Calculated properties

Crystal, Space group, Theory, Calculated Eg [eV], experiment
SnSi5C6, P3m1, GW (G₀W₀@r²SCAN), 1.62, -
Ti5Rh6Zn, Immm, DFT-r2SCAN, 0.00, -
CH4N2O, P4/nmm, HSE06+D3(BJ), 6.24, -
CsSb2S4, P-1, DFT-HSE06, 1.92, band gap 2.05 eV (experimental gap quoted from McCarthy and Kanatzidis)